Dy3GaFeS7 (P63, Z = 2, 293 K, X-ray diffraction) | measured | volume of the unit cell 487.2 Å³
Cs3V2Cl9 (hexagonal, K3W2Cl9-related, P63/mmc, 28 atoms per cell) | measured | volume of the unit cell 814.4 Å³
ZnSnP2 (chalcopyrite, I-42d, Z = 4, ordered, X-ray diffraction) | measured | volume of the unit cell 360.9 Å³
YbInCu4 (F-43m, 24 atoms per cell, diffraction) | measured | volume of the unit cell 366.7 Å³
K2Gd2Sb2Se9 (C2/m, 120 atoms per cell, diffraction) | measured | volume of the unit cell 3381 Å³
BaGdCuTe3 (Cmcm, 24 atoms per cell, single crystal, 100.15 K, synchrotron single-crystal X-ray diffraction) | measured | volume of the unit cell 737.8 Å³
EuTe (Fm-3m, 8 atoms per cell) | measured | volume of the unit cell 287.2 Å³
Pr2Fe14B (P42/mnm, Z = 4, diffraction) | measured | volume of the unit cell 940.9 Å³
ZrRh3 (Cu3Au-type, Pm-3m, Z = 1, zirconium-rich end of homogeneity range) | measured | volume of the unit cell 60.61 Å³
LiCa2Mn2Si5HO15 (P-1, 52 atoms per cell, 293 K, diffraction) | measured | volume of the unit cell 584.7 Å³
ErOF (rhombohedral, R-3m, Z = 6, hexagonal axes) | measured | volume of the unit cell 233 Å³
Sr3ZnIrO6 (R-3c, hexagonal axes, 66 atoms per cell, powder) | measured | volume of the unit cell 900.3 Å³
H9C3NClO (P-1, 60 atoms per cell, 293 K, diffraction) | measured | volume of the unit cell 540.2 Å³
VSe (P63/mmc, 4 atoms per cell, diffraction) | measured | volume of the unit cell 66.58 Å³
NpS (NaCl type, Fm-3m, Z = 4, 298 K) | measured | volume of the unit cell 168.8 Å³
C9H10ClN3O (P-1, Z = 2, 293 K, diffraction) | measured | volume of the unit cell 476.3 Å³